Computed values

r²SCAN gives Ca₂Au₄Zn₃Sn (P4̄m2) a mean Bader charge (Ca) of 1.48 e, a mean Bader charge (Au) of -1.03 e, a mean Bader charge (Zn) of 0.29 e and a mean Bader charge (Sn) of 0.31 e.
HSE predicts that O on Te's site in trigonal Te (P3121) has a transition level above valence band (0/-2) of 0.52 eV.
r²SCAN+rVV10 predicts that Cs₄La₃SmSe₈ (R3̄m) has an electron density of states mass of 0.90 m_e, an effective density of conduction states at 300 K of 2.1e+19 per cm³, a distance to the next conduction band of 0.02 eV, a hole mass of 1.1 m_e, a hole density of states mass of 2.1 m_e and an effective density of valence states at 300 K of 7.4e+19 per cm³.
r²SCAN predicts that HfZrO(0001) (P3m1) has an adsorption energy of whole NH3 in r2SCAN of -0.70 eV.
r²SCAN gives NaLa₂GaS₅ (Cmc2₁) an electron mass (along a) of 0.30 m_e, an electron mass (along c) of 1.3 m_e and an electron mass (along b) of 4.2 m_e.
HSE gives a silver-for-hafnium substitution (Ag_Hf) in non-crystalline Hf₃₃.₃₃O₆₆.₆₇ (site-averaged) (remark: this method failed its lab check; a learned potential made the glass; only 1 of 6 sites gave a value) an effective correlation energy U (charge -1) of 0.85 eV.
r²SCAN and r²SCAN+rVV10 gives LiBaAs (P-6m2) a highest polar longitudinal frequency of 383 cm-1.
r²SCAN+U + SOC gives conduction electrons in CaNiF₆ (R3̄) (remark: The electrons are so heavy that they may hop rather than move in bands, which the calculation assumes) a Seebeck coefficient at 600 K (doping 1e+18 per cm³) of -876 μV/K, a Seebeck coefficient at 600 K (doping 1e+19 per cm³) of -677 μV/K, a Seebeck coefficient at 600 K (doping 1e+20 per cm³) of -479 μV/K and a Seebeck coefficient at 600 K (doping 1e+21 per cm³) of -280 μV/K.
r²SCAN gives TiGaGe(151) (Cmcm) a surface energy of 1.3 J/m2.
r²SCAN with hybrid band edges gives the P₀.₈In₀.₂O₂.₃/gallium nitride insulator-semiconductor interface (remark: a learned potential made the glass) a hole barrier of 1.37 eV.
r²SCAN predicts that La₃CoAlS₇ (P6₃) (remark: without LO-TO splitting) has a highest zone-center phonon of 477 cm-1.
r²SCAN+rVV10 predicts that Na₂BeGeTe₄ (I4̄) has an electron density of states mass of 1.0 m_e, an effective density of conduction states at 300 K of 2.6e+19 per cm³, a distance to the next conduction band of 1.89 eV, a hole mass of 0.53 m_e, a hole density of states mass of 0.54 m_e and an effective density of valence states at 300 K of 1e+19 per cm³.
GLLB-SC gives c-BN (uniaxial strain ∥ [111]: -1%) a computed smallest direct gap of 11.30 eV. In the lab, BN (hexagonal (layered), P63/mmc) shows a smallest direct gap of 6.42 eV (film, 300 K, photocurrent excitation spectroscopy).
r²SCAN predicts that In₄NP₂As (Amm2) (remark: without LO-TO splitting) has a highest zone-center phonon of 446 cm-1.
PET-OMat-S (machine-learned potential) gives CaAgZnSi₂ (I4̄m2) (+3% (001) biaxial strain, out-of-plane dimension fixed) (remark: without LO-TO splitting) a highest zone-center phonon of 414 cm-1.
r²SCAN+U gives BaFeSi₄O₁₀ (P4/nmm) a Curie Weiss temperature of 0.26 K.
r²SCAN+rVV10 predicts that Sr3In2Ge (Cmcm) has a volume of 33 Å³/atom.
r²SCAN + SOC gives Mn₃Co (I4/mmm) a magnetic anisotropy constant of 0.64 MJ/m³, a magnetic anisotropy energy of 0.052 meV per magnetic atom, a magnetic anisotropy field of 1.5 T, a magnetic hardness parameter of 0.82, a bound on the energy product of 241 kJ/m³ and a spin magnetisation of 1.10 T.
r²SCAN predicts that La₂O₂S (P6₃/mmc) (T/K = 600) has a lattice thermal conductivity of 4.8 W/(m K), an isotopically pure lattice thermal conductivity of 4.8 W/(m K), a lattice thermal conductivity in 100 nm grains of 3.4 W/(m K), a lattice thermal diffusivity of 2.4 mm²/s, an isochoric heat capacity of 2.00 MJ/(m³ K) and a heat capacity weighted anharmonic linewidth percent of frequency of 3.8.
r²SCAN+rVV10 predicts that BiAlTe3 (P21/m) has an electron density of states mass of 0.57 m_e, an effective density of conduction states at 300 K of 1.1e+19 per cm³, a distance to the next conduction band of 0.58 eV, a hole mass of 0.67 m_e, a hole density of states mass of 1.5 m_e and an effective density of valence states at 300 K of 4.5e+19 per cm³.
r²SCAN gives Ag3Mg2SbO6 (P3112) a bulk modulus of 122 GPa.
HISS predicts that C10H4Br2N4S4 (P21/c) has a computed smallest direct gap of 1.907 eV and a hole mass (harmonic mean over directions) of 1.105 m_e.
GGA-PBEsol gives ordered SrCdSi₀.₂₅Ge₀.₇₅ (I4mm) a bulk modulus of 47 GPa.
PBEsol + SOC gives LaPt (Cmcm) an electron phonon coupling lambda of 0.41, a three lowest branches share of lambda of 41 %, a superconducting temperature of 0.18 K, a superconducting temperature anisotropic of 0.19 K, a superconducting temperature by McMillan's formula of 0.21 K and a superconducting temperature by Allen and Dynes formula of 0.21 K.